r2SCAN run on SrPtCuAl5 in Imm2, no. 44 finished: DOS at the Fermi level = 0.26 per eV per atom
r²SCAN+U run on BaCo2(PO4)2 in R-3 finished: relative change in cell parameter a (%) for a relative volume change of 1% = 0.13, percent expansion of the c axis for 1% volume expansion = 0.75
r²SCAN+rVV10 run on SnSbTeSe2 in P21/m finished: mean atomic volume = 30.7 Å³ per atom
r2SCAN run on YMg2Ti3S8 in R-3m finished: Vzz(Y) = -2.97 ×10²¹ V/m², η of the EFG at Y = 0.00, Vzz(Mg) = -0.65 ×10²¹ V/m², η of the EFG at Mg = 0.00, size of the Mg NMR quadrupolar coupling CQ = 3.13 MHz, highest NQR transition frequency for Mg = 0.938 MHz
HSE06 run on Ba4Zr3TiO12 in P4/mmm, (101) surface, ending in half a plane of BaO over ZrO2, BaO and ZrO2, from the bulk band edges finished: surface ionization potential = 5.29 eV
r2SCAN run on Hf12N13 in R-3, no. 148 finished: compression modulus = 265 GPa
r2SCAN run on In3GaAsN2Sb in Cm finished: density of states within about 0.4 eV of the Fermi energy = 0.144 states/eV per atom
PBEsol run on CoInSi in P21/m, +3% biaxial strain in the (010) plane, other dimensions held finished: lowest zone-center optical phonon frequency (negative if imaginary) = 96.18 cm^-1
r2SCAN run on RuPd4Al5 in P4/mmm, no. 123 finished: compression modulus = 180 GPa
PBEsol run on RhPd3As8(0001) surface in R-3, no. 148, 6.9 Å slab (remark: doubtful: the cells may differ in a second way, such as a distortion that only some of them made, so their differences needn't come from the stated change) finished: work function Φ = 4.80 eV
r2SCAN run on Mg2IrAl(100) surface in F-43m, no. 216 finished: γ_surf = 1.04 J m-2
r²SCAN+rVV10 run on Ca4Bi2O in P21/m, no. 11 finished: mean atomic volume = 28.6 Å³ per atom
r2SCAN run on InZr5S8 in Cm, no. 8 finished: number of electrons in occupied 5s states per In atom = 1.8, occupied In 5s band centre relative to EF = -4.17 eV, number of electrons in occupied 5p states per In atom = 0.9, number of electrons in occupied 4d states per Zr atom = 2.9, number of electrons in occupied 3p states per S atom = 4.6, occupied S 3p band centre relative to EF = -4.32 eV
SevenNet-l3i5 (machine-learned potential) run on BaLaAuS3 in Cmcm, no. 63 finished: lowest zone-center optical phonon frequency (negative if imaginary) = -50.06 cm^-1
r2SCAN run on Ca2RhIr3Si4 in P-4m2, no. 115 finished: ε2^inter(3 eV) = 9.9, ε2^inter(5 eV) = 5.5
r2SCAN run on Ru2MoAl in P4/mmm, no. 123 finished: ε2^inter(0.5 eV) = 15, ε2^inter(0.75 eV) = 12, ε2^inter(1 eV) = 9.3, ε2^inter(1.25 eV) = 17, ε2^inter(1.5 eV) = 31, ε2^inter(2 eV) = 29
r²SCAN+rVV10 run on GaS in R3m, no. 160 finished: relative change in cell parameter a (%) for a relative volume change of 1% = 0.13, percent expansion of the c axis for 1% volume expansion = 0.74
r²SCAN with HSE06 band edges run on VW on amorphous ZrO2 (remark: a learned potential made the glass; doubtful) finished: hole Schottky barrier = 4.008 eV
r2SCAN run on La2MgIr2 in C2/c, no. 15 finished: elastic constant C46 = 6.8 GPa
r²SCAN+SOC run on PbSe3 in P21/m (remark: The undoped crystal's own electrons and holes change the coefficient by 10 μV/K or more up to 10¹⁸ per cm³ at 300 K, up to 10¹⁹ at 600 K and up to 10²⁰ at 900 K, and the second set's often at heavier doping and lower temperature too. Those values hang on the gap, and on giving electrons and holes the same relaxation time. r2SCAN usually makes a gap too narrow. HSE06 gives these bands a gap of 0.39 eV) finished: undoped Seebeck coefficient at room temperature = 94 uV/K, undoped Seebeck coefficient at 600 K = 93 uV/K, undoped Seebeck coefficient at 900 K = 94 uV/K
r2SCAN run on V6PtSb in Pm-3, no. 200 finished: V–V nearest-neighbor distance = 2.37 Å, V–Pt nearest-neighbor distance = 2.71 Å, V–Sb nearest-neighbor distance = 2.73 Å
r2SCAN run on ScSb in P63/mmc, no. 194 finished: formation energy = -1.12 eV/atom; vs measured: ScSb (Fm-3m): formation enthalpy = -224 kJ/mol (298 K, direct synthesis calorimetry)
r²SCAN+U run on NaCa6Ni3O12 in C2 finished: formation energy = -2.27 eV/atom
HSE06 run on Ra2Ba3SrSe6 in Cm, no. 8 finished: formation energy = -2.22 eV/atom